First-principles data

[HSE] AgDyS2 [No. 166] (remark: 4f levels left out): computed band gap = 3.1 eV
[HSE] φ-AgIn2 [I4/mcm], at 0.5 GPa: density of states within about 0.2 eV of the Fermi level = 0.322 states/eV per atom
[GGA-PBEsol] FeMgO2 [No. 123]: net moment = 1.0 μB/atom
[r²SCAN] Li2PO2N [Cmc21]: rms displacement along one axis at 298 K (Li) = 0.102 Å, rms displacement along one axis at 298 K (P) = 0.060 Å, rms displacement along one axis at 298 K (O) = 0.081 Å, rms displacement along one axis at 298 K (N) = 0.075 Å
[HSE] Na3Pu2Se6Th [No. 12]: computed least direct gap = 0.37 eV
[r²SCAN] Y2OsPt3Si4 [P-4m2], +2.4% biaxial strain in the (001) plane, other dimensions held: density of states within about 0.2 eV of the Fermi level = 0.289 states/eV per atom, energy relative to the unstrained cell = 23.11 meV/atom, mean in-plane stress, positive in tension = 8.626 GPa
[r²SCAN] Ge4IrSr2Zn3 [No. 115]: states at the Fermi level = 0.43 per eV per atom
[AM05] LuO4Sb [No. 88] (remark: doubtful): hole mass (harmonic mean over directions) = 4.623 m_e
[LDA] r-BN: computed widest gap near the Fermi level = 4.001 eV, computed gap between filled and empty levels = 4.001 eV; vs experiment: optical gap = 5.95 eV (3-layer polytype, 8 K, micro-photoluminescence)
[r²SCAN] F6PtRh [No. 2]: electron mass (at 9° from [10−1]) = 2.3 m_e, electron mass (at 11° from the normal to the ac plane) = 17 m_e, electron mass (at 7° from [101]) = 29 m_e
[r2SCAN+rVV10] amorphous 50.6ZnO-23.5In2O3-25.9SnO2 (mol%) (remark: a learned potential made the glass): Cahill-Pohl minimum thermal conductivity at 300 K = 0.92 W/(m K), Cahill-Pohl minimum thermal conductivity at high temperature = 1.0 W/(m K), longitudinal speed of sound = 5.07 km/s, transverse speed of sound = 2.48 km/s
[r²SCAN] (113)-oriented In8La2Mg surface [No. 123], 2 In termination above LaIn: surface energy = 0.7 J/m2
[r²SCAN] Ag7Y2 [No. 63]: width of hyperbolic range = 0.00 eV, mean interband ε2 from 800 to 2500 nm = 44
[rVV10] AsCdI [No. 11], biaxially strained by +3% in the (001) plane: volume = 35 Å³/atom
[GGA-PBEsol] BaBi5 [No. 71] (remark: doubtful: it relaxed to a cell whose proportions differ from the given one's by over 8%; without LO-TO splitting): top optical phonon = 112 cm-1
[r2SCAN + SOC] SrGaSn [P63/mmc] (remark: The undoped crystal's own electrons and holes change the coefficient by 10 μV/K or more up to 10²¹ per cm³ at 300 K, up to 10²¹ at 600 K and up to 10²¹ at 900 K, and the second set's often at heavier doping and lower temperature too. Those values, of which some even have their sign reversed, hang on the overlap, and on giving electrons and holes the same relaxation time. r2SCAN can close a real gap. HSE06 gives these bands no gap): undoped Seebeck coefficient with scattering by density of states (300 K) = 28 μV/K, undoped Seebeck coefficient with scattering by density of states (600 K) = 27 μV/K, undoped Seebeck coefficient with scattering by density of states (900 K) = 21 μV/K